DFT results

Ta3H8 [Pm-3m, #221], element: H by PET-MAD, harmonic (on a structure that the potential relaxed and DFT didn't) => lowest Γ-point optical phonon frequency from a machine-learned potential (negative if imaginary) 137 cm-1, highest zone-centre mode wavenumber from an ML force field neglecting LO/TO splitting 1484 cm-1, lowest cell-doubling zone-boundary phonon frequency (MLIP, imaginary modes shown as negative) 74 cm-1, imaginary soft-mode frequency from an ML potential (most negative value, 0 if none) 0 cm-1, maximum phonon frequency (machine-learning potential) 1513 cm-1, first moment of the normalised phonon DOS from a machine-learned potential 980 cm-1
HgMn2O4 [I41/amd] by r2SCAN meta-GGA => ρ_calc 7.29 g cm⁻³, formation energy with respect to competing phases 138 meV/atom, cohesive energy per atom 4.19 eV/atom
YScNi2Bi2 [P-4m2, #115] by DFT-LDA => volume per atom 20 Å3/atom
Fe3Co3Ga2 [Pn-3m, #224] by DFT (PBE) => volume per atom 12 Å3/atom
BaMg4B5 [P4/mmm, #123] by r2SCAN meta-GGA => α_sol (flat surface) 24 %, −ε1/ε2 at 800 nm 0.60, optical reflectivity at a wavelength of 800 nm 79 %, daylight transmittance at a film thickness of 10 nm 51 %, reflectance contrast between polarisations at 800 nm 21 points, Ep,mid/Ep,max of the three principal plasma energies 1
In [I4/mmm] by DFT (PBEsol) => ab-plane ρ × λ 6.688 10⁻¹⁶ Ω m², ρ × λ parallel to the c axis 7.515 10⁻¹⁶ Ω m²
InAlP2 [P-4m2, #115], -1.2% uniaxial strain along [100] by DFT (PBEsol) => lowest Γ-point phonon frequency excluding acoustic modes (imaginary reported as negative) 95.32 cm-1, mean κ_lat (T = 300 K) 34.08 W/m-K, in-plane (⊥ c) lattice thermal conductivity at 300 K 37.23 W/m-K, κph ∥ c at 300 K 27.78 W/m-K, average κL at 300 K (isotopically pure) 34.17 W/m-K
MgAu2O4 [I41/a, #88] by r2SCAN meta-GGA => volume per atom 12 Å3/atom
IrAl3 [P63/mmc] by r2SCAN meta-GGA => a 4.270 angstrom, c 7.746 angstrom, ρ_calc 7.418 g cm⁻³, mean nearest-neighbour distance 2.509 angstrom, minimum first-shell coordination distance d_min of Al 2.465 angstrom, distance from Al to its farthest first-shell neighbor 2.796 angstrom [experiment: c = 7.756 Å (Na3As type)]
AgCrSe2 (silver chromium diselenide) [R3m, #160], transition: Curie by PBE force theorem => force-theorem Weiss temperature 224 K, spin-wave bandwidth (magnetic force theorem) 62 meV, spin-wave stiffness D from the magnetic force theorem 62 meV Å²
WVS4 [Pmmn, #59], two-dimensional crystal, 2 layers by optB88-vdW => cleavage energy Ecl 0.5 J m⁻²
Ni2BeP2 [P-4m2] by r2SCAN meta-GGA => volume per atom 12 Å3/atom
cubic tripotassium hexafluoroaluminate by r2SCAN+rVV10 => ρ_calc 2.80 g cm⁻³, formation energy with respect to competing phases 21 meV/atom, cohesive energy per atom 4.64 eV/atom
vacancy-ordered double perovskite cesium hexachlorotellurate(IV) by PET-MAD-S 1.6 (machine-learned potential) => volume per atom 33 Å3/atom [experiment: volume = 31.65 Å³/atom (diffraction)]
BeMn4Se5 [I-4] by r2SCAN+rVV10 => maximum altermagnetic splitting ΔE_max 0.16 eV, average altermagnetic spin splitting 0.035 eV, E(lowest non-altermagnetic order) − E(lowest altermagnetic order) 3.3 meV per magnetic atom
LuHf4O3 [R-3m, #166] by HSE06 hybrid DFT => enthalpy of formation -2.0 eV/atom